Formula	Symmetry	Case	Method	Remark	Calculated band gap [eV]	measured
MgSc2In intermetallic	P4/mmm, tetragonal	-	r2SCAN	-	0.00	-
SnSSe	Pmn21, orthorhombic	-	MS0	-	1.14	SnSSe (alloy, P-3m1): band gap 1.59 eV (nanostructure, diffuse reflectance)
NH4F-III	-	-	r2SCAN+rVV10	-	7.45	-
W2TiMoTe8 (tungsten titanium molybdenum telluride)	P-6m2, hexagonal	+1.5% [11-20] uniaxial strain, lateral dimensions fixed	HISS	doubtful	0.22	-
Fr2KYAt6	Fm-3m, cubic	-	HSE06	-	3.55	-
RbNi(SO3)2	R-3, rhombohedral	-	r2SCAN+U	-	0.00	-
InTaO4 (indium tantalum oxide)	Cmmm, orthorhombic	-	HSE06	-	4.13	-
YCd2SbO6	R3	-	HSE06	-	3.51	-
Pb4CmF11	R3m, rhombohedral	-	HSE06	-	5.82	-
BaAg2SnTe4	I222	-	r2SCAN	-	0.00	-
ReSeS	P-1	-	HSE06	-	1.61	ReSeS (alloy, P-1): optical gap 1.39 eV (exciton peak in optical absorption)
CsBi2F7 (cesium bismuth fluoride)	Cmmm, orthorhombic	-	HSE06	-	4.88	-
SrTe3 (strontium telluride)	P-421m, tetragonal	-	r2SCANh	-	1.33	-
NaFe(PO4)F	C2/c	-	HSE06	-	3.67	-
huntite-type HoAl3(BO3)4	-	-	HSE06	4f levels left out	7.53	-
Cu2CoSiO5	C2/m, monoclinic	-	r2SCAN+U	-	0.51	-
Ti3Cu4Ge4 (titanium copper germanide)	Immm, orthorhombic	-	HSE06	-	0.00	-
Ba2SmInTe5 (barium samarium indium telluride)	Cmc21, orthorhombic	r2SCAN+rVV10 optimized structure	G0W0 from r2SCAN	4f levels left out	1.73	-
MgCdZn2S4 (magnesium cadmium zinc sulfide)	R3m, rhombohedral	-1.5% equibiaxial strain in (0001)	LDA	-	1.57	-
NH4CuWSe4	P1, triclinic	-	HSE06	-	1.74	-
CsSbF4	C2, monoclinic	-	LDA	doubtful: it relaxed to a cell whose proportions differ from the given one's by over 8%	4.12	-
Cd2SeTe	P4/nmm	+3% uniaxial strain along [100]	WC	-	0.00	-
CuFeF6 (copper iron fluoride)	Fm-3m, cubic	-	r2SCAN+U	-	1.46	-
wurtzite-stannite Cu2CdSiS4	-	-	r2SCAN0	-	3.33	optical gap 2.52 eV (at an unstated temperature, by diffuse reflectance spectroscopy)
Ag6GeO4(SO4)	I41/amd, tetragonal	-	GW (G0W0 from HSE06)	-	1.53	-
PbFe(SeO4)2	C2/m, monoclinic	-	HSE06	-	2.87	-
Sr3Ni2Cu2P4 (strontium nickel copper phosphide)	P-3m1, trigonal	-	HSE06	-	0.00	-
Hf7AsO16	P1, triclinic	-	HSE06	-	3.84	-
Cu2In2Se3S	C2, monoclinic	-	HSE06	-	0.88	CuInS0.5Se1.5 (alloy, I-42d): band gap 1.0 eV (film, spray pyrolysis)
wolframite-type ScNbO4	-	-	HSE06	-	5.20	band gap 4.8 eV (monoclinic wolframite-type, powder, UV-vis diffuse reflectance)
TiGeO4	P-421m, tetragonal	-	HSE06	-	3.26	-
Rb2CaCd2Te4	C2/m	-	HSE06	-	2.18	-